At the r2SCAN+rVV10 level, Ga2Nb3S6 (space group R32) shows a volume of 20.5 Å³/atom. According to r²SCAN, AgCuAl2S4 (space group I-42m) has a volume of 19.7 Å³/atom. At the r²SCAN level, LaOsN3 (space group P21/c) shows a volume of 16.7 Å³/atom. According to r²SCAN, La2ScRhZn2 (space group I4/mmm) has a volume of 22.7 Å³/atom. According to PET-OMAD-S (machine-learned potential), CaCd2Sb2 (space group P-3m1) has a volume of 27.8 Å³/atom. In the lab, CaCd2Sb2 (P-3m1) shows a volume of 28.44 Å³/atom (diffraction). At the PET-OMat-S (machine-learned potential) level, Cu2GaBSe4 (space group Ama2) shows a volume of 20.0 Å³/atom. According to GGA-PBEsol, HgGeTe (space group C2/m) (0.5 GPa) has a volume of 28.2 Å³/atom. According to r²SCAN, Ag2In2SnS6 (space group C2/m) has a volume of 21.9 Å³/atom. At the PET-OMat-S (machine-learned potential) level, GdCuGe (space group P63/mmc) shows a volume of 19.7 Å³/atom. At the r2SCAN+rVV10 level, ordered HgI0.5Br1.5 (space group Pmm2) shows a volume of 34.3 Å³/atom. According to r²SCAN, Ca2Rh3Pt (space group R-3m) (at 5 GPa) has a volume of 17.3 Å³/atom. At the r²SCAN level, Y6Ru2Ga (space group Immm) shows a volume of 25.3 Å³/atom. According to r²SCAN, Y2AgAu3Ga4 (space group P-4m2) has a volume of 19.5 Å³/atom. According to SevenNet-0 (machine-learned potential), PbSbSe2I (space group C2/m) has a volume of 34.6 Å³/atom. According to SevenNet-l3i5+D3(BJ) (machine-learned potential), Ba6TiO8 (space group Fm-3m) has a volume of 20.6 Å³/atom. At the PET-OMat-S (machine-learned potential) level, HfZr2AlN (space group Cmcm) shows a volume of 17.3 Å³/atom. According to r²SCAN, LiZrSe2 (space group P-3m1) (+1.5% axial strain in the [0001] direction) has a volume of 20.4 Å³/atom. According to r2SCAN+rVV10, In8GaBi6 (space group R-3) has a volume of 31.3 Å³/atom. At the PET-OMAD-S (machine-learned potential) level, Sc6BiSbPS3 (space group C2) shows a volume of 19.9 Å³/atom. According to r²SCAN, BeHg2S3 (space group Imm2) has a volume of 21.4 Å³/atom. At the PET-OMAD-S (machine-learned potential) level, TiRh3 (space group Pm-3m) (+3% uniaxial strain along [001]) shows a volume of 13.8 Å³/atom. In experiments on unstrained TiRh3 (Pm-3m), the volume is 13.96 Å³/atom (diffraction). At the DFT-LDA level, Mg2LaZn2 (space group I4/mmm) shows a volume of 21.5 Å³/atom. At the GGA-PBEsol level, ZnZrNi2 (space group P4/mmm) shows a volume of 13.7 Å³/atom. According to PBEsol+U+SOC, UH2O4 (space group Cmce) ((100)-plane biaxial strain: +3%) has a volume of 11.0 Å³/atom. In experiments on unstrained UH2O4 (Pbca), the volume is 12.59 Å³/atom (diffraction).